Au(AsF6)F2 [P-1, no. 2]; r²SCAN+D4; ρ_calc: 5.02 g cm⁻³; E_hull (compound itself excluded from the hull): 14 meV per atom
Li3Ni2TaO6 [Fddd, no. 70]; a study of an altermagnet's splitting in HSE06 (with r²SCAN+U's k-mesh correction) (remark: from a coarse k-mesh); average altermagnetic spin splitting (HSE06): 0.038 eV
WNb2CN2 [P-6m2]; r²SCAN; ρ0λ within the basal plane: 23.20 10⁻¹⁶ Ω m²; (ρλ)_c: 267.4 10⁻¹⁶ Ω m²; isotropic Poisson ratio (VRH): 0.247; longitudinal sound velocity vl (polycrystalline): 7.506 km s⁻¹; polycrystalline transverse sound velocity: 4.350 km s⁻¹; ΘD (elastic): 649.7 K
TiNbC2 [I41/amd, no. 141]; r²SCAN; ρ_calc: 6.39 g cm⁻³; E_hull (compound itself excluded from the hull): -7 meV per atom; energy of cohesion: 7.43 eV/atom; density of states at the Fermi level: 0.26 per eV per atom
rutile GeO2 [P42/mnm]; LAK; calculated band gap: 2.71 eV [expt.: band gap = 4.68 eV (rutile, 10 K, optical absorption)]
VRe3Ni2 [Pm], no spin; r²SCAN; ρ_calc: 15.40 g cm⁻³; energy of cohesion: 6.15 eV/atom; density of states at the Fermi level: 0.89 per eV per atom
RhCuAl2 [P4/mmm]; PBEsol; elastic stiffness c13: 142.6 GPa; elastic stiffness c33: 204.8 GPa; elastic stiffness c44: 111.2 GPa; isotropic Poisson ratio (VRH): 0.308; longitudinal sound velocity vl (polycrystalline): 6.136 km s⁻¹; polycrystalline transverse sound velocity: 3.232 km s⁻¹
PbSnS2 [Amm2], sheet, 5 layers; LDA; cleavage energy: 0.55 J/m²